Calculations on In2CdZr (P4/mmm, No. 123) with hybrid DFT (HSE06) yield a lowest ω_opt(Γ) (< 0 if imaginary) of 105.3 cm⁻¹. Calculations on CrBaP2O7 (P-1, No. 2) (temp. 300 K) with r²SCAN+U yield a median phonon mean free path for heat conduction of 11 nm, a median heat-carrier speed of 2.3 km s⁻¹ and a median relaxation time τ of the heat carriers of 4.5 ps. Calculations on 6H-perovskite Ru2YBa3O9 with DFT (r2SCAN) yield an average volume per atom of 14.6 Å^3/atom. Calculations on β-CuCNS (P63mc, No. 186) with DFT-LDA yield a calculated lowest direct bandgap of 2.117 eV. In the lab, CuCNS (rhombohedral beta-CuCNS, R3m) shows a smallest direct gap of 3.84 eV (film, UV-vis absorption). With DFT (r2SCAN), we obtain for GaRh4Sc2Ge (P4/mmm, No. 123) a mean Sc Bader volume of 9.3 Å^3, a mean Rh Bader volume of 18.1 Å^3, a mean Ga Bader volume of 12.9 Å^3 and a mean Ge Bader volume of 14.6 Å^3. Calculations on the ErPS (100) surface (Pnma, No. 62) (P termination above ErS) with DFT (r2SCAN) yield an outward relaxation of surface P atoms relative to the slab center of -0.05 Å. With DFT (r2SCAN), we obtain for RhRbCs2F6 (R-3, No. 148) (remark: doubtful) a G_VRH of 15.61 GPa, a modulus of elasticity (Hill average) of 41.28 GPa, an elastic constant C11 of 58.85 GPa, an elastic constant C12 of 24.26 GPa, an elastic constant C13 of 33.06 GPa and an elastic constant C33 of 50.03 GPa. With r²SCAN+rVV10, we obtain for In2SbAs (P-4m2, No. 115) an average partial charge on indium by Bader partitioning of 0.68 e, an average partial charge on antimony by Bader partitioning of -0.55 e and an average partial charge on arsenic by Bader partitioning of -0.81 e. With r²SCAN+U, we obtain for CoMn5P6O24 (P1, No. 1) a number of electrons in occupied 2p states per O atom of 5.1 and an occupied O 2p band centre relative to the VBM of -3.82 eV. With DFT (r2SCAN), we obtain for the 99Ru Mössbauer spectrum of RuAc2KO5 (P4/mbm, No. 127) a Ru isomer shift δ (vs. Ru metal) of 0.07 mm/s, a Ru quadrupole coupling constant of 1.12 mm/s, a principal component of the electric field gradient at the ruthenium site of 14.5 ×10²¹ V/m² and an asymmetry parameter of the electric field gradient at Ru of 0.21. Calculations on VCa2N3 (C2/c, No. 15) (fixed Ca2NbN3 cell) with PET-OMat-S+D3(BJ) (machine-learned potential) yield a lowest ω_opt(Γ) (< 0 if imaginary) of -238.2 cm⁻¹. Calculations on V2TiO6 (C2/m, No. 12) with r²SCAN+U, with HSE06's ε∞ yield an ε(0) of 28.4. Calculations on AuNa2As (Cmcm, No. 63) with phonons at Γ and the response to a field (r²SCAN) yield an εs (AMSET input) of 20.9 and an effective phonon energy for polar optical scattering of 20 meV. With vdW-DF3-opt2, we obtain for Al2Zr (P6/mmm, No. 191) (under uniaxial strain of -4.5% in the [1-100] direction) a D(E) averaged from about 0.2 eV below to about 0.2 eV above EF of 0.373 states/eV per atom, an average Fermi velocity of 6.401 10⁵ m/s and a uniaxial normal stress (compression negative) of -9.316 GPa. Calculations on Sn2Cu4Ca (I4/mcm, No. 140) with DFT (r2SCAN) yield a ħω_p (intraband, unscreened) of 5.01 eV, a smallest principal Drude plasma energy ħω_p of 4.92 eV, an energy of the lowest plasmon mode of 13.20 eV, a solar absorptivity of the opaque material of 43 %, a visible light transmittance of a 10 nm film of 22 % and a width of the photon-energy range with hyperbolic dispersion of 0.00 eV. With r²SCAN+rVV10, we obtain for I4/mcm W5Si3(100) on P42/mnm MnF2(100) (remark: this method failed a lab check: work of separation) a work per unit area to separate the interface into two free surfaces of 0.94 J m⁻².